crystal	space group	system	method	remark	result	expt.
YCrF$_{6}$	Fm-3m, No. 225	-	r2SCAN+U shifted to the HSE06 gap	-	absorption threshold for vertical transitions at α = 10 μm⁻¹ 6.98 eV; α at 589 nm (direct transitions only) 0.00 per μm; ideal solar cell efficiency for a 0.5 μm thick absorber with direct absorption only 0.0 %	-
1L-PtTeS/1L-PtSSe	-	-	r2SCAN+rVV10	-	interlayer binding energy per unit area 15.8 meV/Å^2; interlayer distance 3.29 Å; dipole-induced potential step at the interface 0.298 eV	-
Nb$_{3}$Se$_{4}$	P6$_{3}$/m, No. 176	neutral Se vacancy, site 2c at 1/3 2/3 0.25, Se-rich	DFT (r2SCAN)	-	formation energy before geometry optimization 3.63 eV; change in total magnetic moment 0.0 μ_B	-
cotunnite-type SrH$_{2}$	-	-	RPBE	-	lattice parameter along the a axis 6.472 Å; lattice constant b 3.917 Å; length of lattice vector c 7.396 Å	a = 6.361, b = 3.857, c = 7.303 Å (293 K, diffraction, on the paper's own axes)
Mn3SeS3	I-43m	-	DFT (r2SCAN)	-	mean atomic volume 18.9 Å3/atom	-
TlBa$_{2}$ReO$_{6}$	R-3, No. 148	-	DFT (r2SCAN)	-	electron DOS effective mass 2.5 m₀; effective density of states at the conduction band edge at 300 K 9.8e+19 per cm³; CB1–CB2 separation 0.20 eV; hole effective mass 0.74 m₀; m$_{dh}$* 2.4 m₀; effective DOS N$_{v}$ (T = 300 K) 9.4e+19 per cm³	-
amorphous Ta55Ge40Zn5 oxide	-	-	DFT (r2SCAN)	a learned potential made the glass	ε$_{s}$ 12.069	-
Mg3TiPd4	P4/mmm	-	DFT (r2SCAN)	-	titanium 3d occupation number per atom 2.8; occupied Ti 3d band center relative to the Fermi level -2.52 eV; palladium 4d occupation number per atom 9.5; occupied Pd 4d band center relative to the Fermi level -3.50 eV	-
B2 ScPt	Pm-3m, No. 221	-	DFT (r2SCAN)	-	interband part of Im ε(ω) at a photon energy of 3 eV 2.6; interband part of Im ε(ω) at a photon energy of 5 eV 21	-
Cu$_{2}$Ge$_{4}$Sb$_{5}$As	Cm, No. 8	-	hybrid DFT (HSE06)	-	mean atomic volume 26.7 Å3/atom	-
Al$_{2}$Ge$_{4}$O$_{9}$	R3, No. 146	-	hybrid DFT (HSE06)	-	calculated bandgap 4.49 eV	-
NaHgBF4	C2/m	-	DFT (r2SCAN)	-	electric field gradient (EFG) V$_{zz}$ at sodium nuclei -0.67 ×10²¹ V/m²; asymmetry parameter of the electric field gradient at Na 0.11; magnitude of the Na quadrupole coupling constant 1.68 MHz; highest nuclear quadrupole resonance frequency of sodium 0.843 MHz; asymmetry parameter of the electric field gradient at B 0.78	-
Al$_{2}$SbP	P-4m2, No. 115	-	r2SCAN+rVV10	-	B/G 1.78; speed of sound (longitudinal) 5.97 km/s; transverse acoustic velocity 3.38 km/s; Debye sound velocity v$_{D}$ 3.76 km/s; Θ$_{D}$ 386 K; minimum lattice thermal conductivity κ$_{min}$ 0.84 W m⁻¹ K⁻¹	-
NiIr$_{3}$Zn$_{4}$	I4/mmm, No. 139	-	DFT (r2SCAN)	-	electric field gradient (EFG) V$_{zz}$ at nickel nuclei 0.41 ×10²¹ V/m²; asymmetry parameter of the electric field gradient at Ni 0.00; magnitude of the Ni quadrupole coupling constant 1.60 MHz; highest nuclear quadrupole resonance frequency of nickel 0.799 MHz; electric field gradient (EFG) V$_{zz}$ at zinc nuclei 1.55 ×10²¹ V/m²; asymmetry parameter of the electric field gradient at Zn 0.89	-
Ir$_{2}$FeAl	P4/mmm, No. 123	-	DFT (r2SCAN)	-	position of the reflectivity dip 470 nm; reflectance at the dip 52 %	-
MgZr$_{3}$C	Cmcm, No. 63	-	DFT (r2SCAN)	-	average volume of magnesium atoms by Bader partitioning 12.2 Å³; average volume of zirconium atoms by Bader partitioning 22.6 Å³; average volume of carbon atoms by Bader partitioning 17.0 Å³	-